Ag2Ti (space group #129) / r2SCAN / R(450 nm): 68 % / R(550 nm): 70 % / R(633 nm): 66 % / R(650 nm): 65 %
Y2Ir7 (space group P63/mmc) / r2SCAN / ρ_calc: 16.15 g cm⁻³ / energy relative to competing phases: 39 meV atom⁻¹ / cohesive energy: 6.99 eV per atom / Fermi-level density of states: 0.86 per eV per atom
Tl3Cu2MgF9 (space group P4/mmm) / HSE06 / maximum absolute site-projected moment within Cu spheres: 0.87 μB
LaCuSi (space group P63/mmc), -4.5% uniaxial strain along [11-20] / PBEsol / average volume per atom: 21 Å³/atom [experiment: unstrained LaCuSi (P63/mmc): volume = 21.41 Å³/atom (diffraction)]
Mn3Ga2O8 (space group C2/m) / r2SCAN+U and HSE06 / wavenumber ν̃ of the most intense IR line: 511 cm^-1 / intensity of the strongest IR band: 2580 km/mol / total IR intensity: 10136 km/mol / highest polar LO phonon frequency: 819 cm^-1
Sn2LaSr (space group #123) / r2SCAN / L* value: 77 / CIELAB a*: 4 / CIELAB b* (+ yellow, − blue): 0.00 / CIELAB chroma C*: 4
IrRuBaGe2 (space group #119) / r2SCAN / average volume per atom: 21 Å³/atom
Fe2ZrB2 (space group #139) / r2SCAN / Zr 4d PDOS per atom integrated over occupied states: 3.0 / Zr 4d-band center vs. EF (occupied states): -3.18 eV / Fe 3d PDOS per atom integrated over occupied states: 6.7 / Fe 3d-band center vs. EF (occupied states): -2.84 eV / B 2p PDOS per atom integrated over occupied states: 2.7 / B 2p-band center vs. EF (occupied states): -3.76 eV
Na2Cu2B12O21 (space group C2/c) / HSE06 / theoretical band-gap energy: 4.6 eV
γ-CuTi-type AgZr, (001)-oriented surface, Ag termination above Zr / r2SCAN / surface energy γ: 1.3 J/m2
PoTeSe (space group #156) / HSE06 with spin-orbit coupling / HSE06 band gap reduction due to spin-orbit coupling: 0.67 eV / HSE06 gap w/o SOC: 0.67 eV
CaPaCl6 (space group C2/m) / HSE06 / theoretical band-gap energy: 3.3 eV